When Mg3Fe4V6O24 [P-1] is calculated with r²SCAN+U, the hole effective mass m_h* at 18° from [010] is 5.8 m₀ and the effective hole mass 28° away from the [110] direction is 10 m₀. We ran PET-OMAD-S (machine-learned potential) on MgZnAl [Imma] and found that its compression modulus is 66 GPa. We ran DD-RSH-CAM on N_{Se} in wurtzstannite copper zinc silicon selenide (2a site at (0, 0.68, 0.35)) (remark: further charges may be stable) and found that its PL band width W(300 K) for electron capture by the 0 state is 0.30 eV. We ran HSE06+SOC on p-type conduction in Cs2Te3 [Cmc2_1] and found that its Seebeck coefficient (1e+18 cm⁻³ doping, 300 K) is 670 μV K⁻¹, its Seebeck coefficient (1e+19 cm⁻³ doping, 300 K) is 471 μV K⁻¹, its Seebeck coefficient (1e+20 cm⁻³ doping, 300 K) is 274 μV K⁻¹ and its Seebeck coefficient (1e+21 cm⁻³ doping, 300 K) is 83 μV K⁻¹. We ran DD-RSH-CAM on trirutile-type magnesium ditantalate (-1.6% [110] uniaxial strain) and found that its computed E_gap is 5.56 eV. Measurements on MgTa2O6 (P42/mnm) find an optical gap of 4.28 eV (at an unstated temperature, from the absorption edge in transmission, on a single crystal). When FeCr2O4 [Fd-3m] is calculated with optB86b-vdW, the compression modulus is 187 GPa. As measured, it has a bulk modulus of 203.3 GPa (chromite, spinel, single crystal, 298 K, adiabatic). When MoCu3 [P6_3/mmc] is calculated with TM (remark: doubtful: it includes the strain energy of another functional's geometry), the E_f is 0.35 eV/atom. When nickel(II) molybdate [Cmcm] is calculated with r²SCAN+U, the mean phonon frequency ⟨ω⟩ for Ni atoms is 211 1/cm, the mean phonon frequency ⟨ω⟩ for Mo atoms is 296 1/cm and the mean phonon frequency ⟨ω⟩ for O atoms is 456 1/cm. We ran DFT-PBEsol on TaNbMo8 [P4/m] (under biaxial strain of +0.5% in the (100) plane) and found that its volume is 15.8 Å³ per atom. When Pnma SrSnO3(001) on I-42d CuGaSe2(110) is calculated with r²SCAN+rVV10, the work of separation per unit area is 1.14 J m-2, the shortest interatomic distance across the interface is 1.89 Å and the potential step due to the interface dipole is -0.974 eV. When non-crystalline Zr-Bi-Nb-O (cation ratio Zr:Bi:Nb = 50:39:11) is calculated with r²SCAN+rVV10 (remark: a learned potential made the glass; this method failed its lab check; its conductivities tend to be low), the Allen-Feldman thermal conductivity at 600 K is 0.835 W/(m·K). When amorphous In35Sn33Zn32 oxide is calculated with DFT (r2SCAN) (remark: a learned potential made the glass), the ε_s is 14.941.